Calculated properties

1. BaCuAmSe3 in Cmcm: r2SCAN+rVV10 computed Eg^SOC 0.00 eV
2. AlIr₅V₆O₂₄ in No. 44: HSE06 computed Eg^SOC 1.99 eV, volumetric mass density 6.42 g/cm³, signed distance to the hull of all other phases (positive above) 22 meV atom⁻¹
3. Y5Sb4Te in I4/mmm: r2SCAN+rVV10 computed Eg^SOC 0.00 eV
4. Sc3.875As0.125C3 in I-43d, random alloy: HSE06 computed Eg^SOC 1.10 eV
5. AuCu3-type UGe₃: r²SCAN computed Eg^SOC 0.00 eV [experiment: band gap 0 eV (a metal, no gap)]
6. Mg3In4Sn4 in C2/m: r²SCAN computed Eg^SOC 0.00 eV
7. Y8BTe4S3 in R-3m: r2SCAN+rVV10 computed Eg^SOC 0.00 eV
8. Pd₄GaBi in No. 53: HSE06 computed Eg^SOC 0.00 eV
9. Ba₃IrPt in No. 166: r2SCAN+rVV10 computed Eg^SOC 0.00 eV
10. PdCuAuAl in F-43m: r²SCAN computed Eg^SOC 0.00 eV
11. AgSb₂S₄ in No. 15: HSE06 computed Eg^SOC 0.00 eV
12. Sc₆MnPt₅ in No. 71: r²SCAN computed Eg^SOC 0.00 eV
13. RbCm₂F₈ in No. 12: r²SCAN computed Eg^SOC 0.00 eV
14. As₂S₀.₇₅Se₂.₂₅ in No. 14, random solid solution: HSE06 computed Eg^SOC 2.13 eV, computed direct gap Eg^dir 2.45 eV, computed Eg bowing factor 0.26 eV
15. ZrNiSn in No. 186: HSE06 computed Eg^SOC 0.00 eV [experiment: ZrNiSn (half-Heusler, F-43m): band gap 0.45 eV (single crystal, optical reflectivity with Kramers-Kronig analysis)]
16. Ta₄V₂Si₅ in No. 72: r²SCAN computed Eg^SOC 0.00 eV
17. Hf₂CuZn in No. 225: r²SCAN computed Eg^SOC 0.00 eV
18. Sc₅Hf₃N₈ in No. 166: r²SCAN computed Eg^SOC 0.00 eV
19. Pd8PTe2 in C2/m: r²SCAN computed Eg^SOC 0.00 eV
20. WNi₄Pt₄ in No. 139: r²SCAN computed Eg^SOC 0.00 eV
21. Ga0.891Al0.109As in F-43m, random alloy: HSE06 computed Eg^SOC 1.40 eV, computed Eg bowing factor 0.18 eV